crystal  space group  system  method  remark  result  measured
Pa₂Br₈F  Immm, orthorhombic  -  HSE06 hybrid DFT  -  calculated energy band gap 0.50 eV  -
Tl2Sr(SeO3)2  C2/m  -  r2SCAN+rVV10  -  electron effective mass m* 0.69 m0  -
In₅AgZr₄  P4/mmm, tetragonal  -  r2SCAN meta-GGA  metallic, and in good metals electrons carry most of the heat  B/G 2.13; longitudinal acoustic velocity 4.41 km/s; transverse wave speed c_T 2.37 km/s; average acoustic velocity 2.65 km/s; Θ_D 284 K; κ_min 0.66 W m⁻¹ K⁻¹  -
Pt₃ZrCa₂Ge₄  P4̄m2, tetragonal  -  r2SCAN meta-GGA  -  lightness in the CIE L*a*b* color space 78; CIELAB a* -1; b* (CIELAB color) 6; metric chroma C*_ab 6  -
Rb₂Sb₂Se₃S  P1, triclinic  V_Se center, Wyckoff site 1a, x = 0.93, y = 0.46, z = 0.93  HSE06 hybrid DFT  further charges may be stable  (2+/1+) defect level above the top of the valence band 0.67 eV; (2+/1+) defect level below the bottom of the conduction band 1.47 eV; (1+/0) defect level above the top of the valence band 0.90 eV; donor ionization energy (1+/0) 1.25 eV  -
Pt₂Ta  I4/mmm, tetragonal  (110) surface, film 9.5 angstroms in thickness  r2SCAN meta-GGA  -  mean distance to the closest neighbouring atom 2.678 angstrom; z_max − z_min of the slab's atomic positions 7.077 angstrom; shortest nearest-neighbor distance 2.671 angstrom  -
Mg3CdTe4  P-4m2  -  GW (G0W0@r2SCAN)  -  calculated smallest direct band-gap energy E_g,dir 3.39 eV; quasiparticle weight at the valence band maximum 0.78; QP weight at the CBM 0.81; calculated E_g (with SOC) 3.14 eV; calculated smallest direct gap including spin–orbit coupling (SOC) 3.14 eV  Mg3CdTe4 (alloy, F-43m): band gap = 2.8 eV (film)
Ga₂Y₂Te  R3̄m, rhombohedral  -  r2SCAN meta-GGA  -  E_form -1.16 eV per atom  -
In₂AgSr₂  C2/m, monoclinic  -  r2SCAN meta-GGA  -  real part ε_1 of the complex permittivity for 633 nm light -5.0; imaginary part of the dielectric function at 633 nm 14  -
Cr2Ru3Ir3  Fmmm  -  PET-OMat-S (machine-learned potential)  -  volume 13.6 Å³/atom  -
β-gallium(III) oxide  C2/m, monoclinic  at 600 kelvin  r2SCAN meta-GGA  -  median mean free path of heat-carrying phonons 27 nm; median group velocity of heat-carrying phonons 3.6 km/s; median phonon lifetime (heat-carrying modes) 7.0 ps  -
GaIr₂Mg  P4/mmm, tetragonal  -  r2SCAN meta-GGA  -  minimum iridium–gallium bond distance d_min 2.59 angstrom; minimum magnesium–iridium bond distance d_min 2.69 angstrom  -
Co₄Zr₃Mg  R3̄m, rhombohedral  -  r2SCAN meta-GGA  -  site-resolved magnetic moment (Mg) -0.07 μ_B  -
C9H12LiNO3  P-1  -  r2SCAN+rVV10  -  number of 2p electrons per carbon atom in filled states 2.8; centre of gravity of the occupied C 2p states with respect to the top of the valence band -4.94 eV; number of 2p electrons per oxygen atom in filled states 4.7; centre of gravity of the occupied O 2p states with respect to the top of the valence band -3.83 eV; number of 2p electrons per nitrogen atom in filled states 3.3; centre of gravity of the occupied N 2p states with respect to the top of the valence band -5.93 eV  -
PdNbTi₂  P4/mmm, tetragonal  -  r2SCAN meta-GGA  -  resistivity × MFP, worst axis 10.8 ×10⁻¹⁶ Ω m²  -
ZrTl₄S₄  P1̄, triclinic  -  r2SCAN+rVV10  -  B/G 1.73; longitudinal acoustic velocity 2.61 km/s; transverse wave speed c_T 1.49 km/s; average acoustic velocity 1.66 km/s; Θ_D 166 K; κ_min 0.35 W m⁻¹ K⁻¹  -
PdNa₂Te₂  Cmc2₁, orthorhombic  -  r2SCAN+rVV10  -  bulk modulus B 30 GPa  -
Y2ZrAl  Imm2  -  r2SCAN meta-GGA  -  N(E_F) 0.70 per eV per atom  -
cubic tantalum nitride (100) on a MgO₂H₂(0001) substrate  -  -  r2SCAN+rVV10  this method failed a lab check: work of separation  W_sep 0.557 J/m2  -
Y2RuSi  Amm2  -  HSE06 hybrid DFT  -  calculated energy band gap 0.00 eV  -
Al₇Hf₃  C2/m, monoclinic  -  r2SCAN meta-GGA  -  N(E_F) 0.37 per eV per atom  -
CdMgSe (Cd content 50%)  P6₃mc, hexagonal  random solid solution  r2SCAN+rVV10  -  mean separation between nearest-neighbor cadmium and selenium atoms 2.64 angstrom; mean separation between nearest-neighbor magnesium and selenium atoms 2.57 angstrom  -
La₆AsP₄  Cmcm, orthorhombic  -  r2SCAN+rVV10  -  modulus of rigidity (G) 33.2 GPa; Young's modulus E 85.2 GPa; Poisson's ratio 0.28; ρ 5.39 g/cm3; bulk modulus B 65.4 GPa; universal anisotropic index 0.40  -
Mn₂CuBr₅  Cm, monoclinic  -  HSE06 hybrid DFT  -  calculated smallest direct band-gap energy E_g,dir 3.83 eV  -